DFT results

r2SCAN predicts that NpFe4Al8 (I4/mmm) has a saturation magnetisation μ_0M_s of 0.22 T and a spin polarization of the density of states at the Fermi level of -1 %.

r2SCAN predicts that MnPdRhS₄ (Imma) has a saturation magnetisation μ_0M_s of 0.25 T and a spin polarization of the density of states at the Fermi level of -1 %.

r2SCAN+rVV10 predicts that ordered KI₀.₂₅Br₀.₇₅ (Cmmm) has an effective mass of holes in the c direction of 0.83 m0, an effective hole mass parallel to a of 29 m0 and a mh* along b of 29 m0.

HISS+SOC gives As₂SbSc₆Se₃ (C2/m) a theoretical band gap Eg of 0.00 eV.

r2SCAN+rVV10 gives AgF₁₂Ta₂ (P1̄) a phonon cutoff frequency of 737 cm⁻¹, a highest long-wavelength LO phonon frequency ωLO of 736 cm⁻¹, a centroid of the phonon DOS of 285 cm⁻¹, a θD (from mean phonon frequency) of 547 K, a widest gap in the phonon density of states of 34 cm⁻¹ and a vibrational zero-point energy of 53.1 meV atom⁻¹.

PET-MAD (a learned potential that was trained on r2SCAN), at its own relaxed structure and not DFT's gives B2 GaRh (Pm3̄m) a ΔEf of -0.74 eV per atom. In the lab, it shows a formation enthalpy of -146.4 kJ/mol (powder, high-temperature direct synthesis calorimetry).

r2SCAN+U predicts that CoMg₃O₄ (Cmmm) has a root-mean-square displacement of Mg along one axis at 0 K of 0.047 angstrom, a root-mean-square displacement of Co along one axis at 0 K of 0.038 angstrom and a root-mean-square displacement of O along one axis at 0 K of 0.051 angstrom.

r2SCAN+rVV10 gives Fm3̄m Pt(100) on I4̄2d ZnSnSb₂(100) (remark: this method failed a lab check: work of separation) an interface separation energy of 3.17 J/m2.

r2SCAN+rVV10 gives HoS₄SiTl (P2₁/m) (remark: 4f levels left out) a formation energy relative to the convex hull of 0.0 meV atom⁻¹, a calculated density of 5.24 g/cc and an energy of formation including the spin-orbit interaction of -1.336 eV per atom.

r2SCAN+rVV10 predicts that PtIn10Se10 (Pbam) has a centroid of the occupied Se 4p PDOS (EF = 0) of -2.47 eV.

r2SCAN gives Al₈Cr₄Th (I4/mmm) a thorium electric field gradient (Vzz) of 24.0 ×10²¹ V/m², an asymmetry parameter of the electric field gradient at Th of 0.00, a Th NQCC (absolute value) of 1801 MHz, a highest zero-field quadrupole resonance frequency of the Th nuclei of 540 MHz, a chromium electric field gradient (Vzz) of -2.70 ×10²¹ V/m² and an asymmetry parameter of the electric field gradient at Cr of 0.63.

r2SCAN+U predicts that szomolnokite (FeSO₄·H₂O) (C2/c) has a phonon contribution to the Helmholtz free energy (T = 50 K) of 140 meV atom⁻¹, a phonon contribution to the Helmholtz free energy (T = 100 K) of 138 meV atom⁻¹, a phonon contribution to the Helmholtz free energy (T = 200 K) of 131 meV atom⁻¹, a phonon contribution to the Helmholtz free energy (T = 298 K) of 118 meV atom⁻¹, a phonon contribution to the Helmholtz free energy (T = 600 K) of 51 meV atom⁻¹ and a phonon contribution to the Helmholtz free energy (T = 1000 K) of -85 meV atom⁻¹.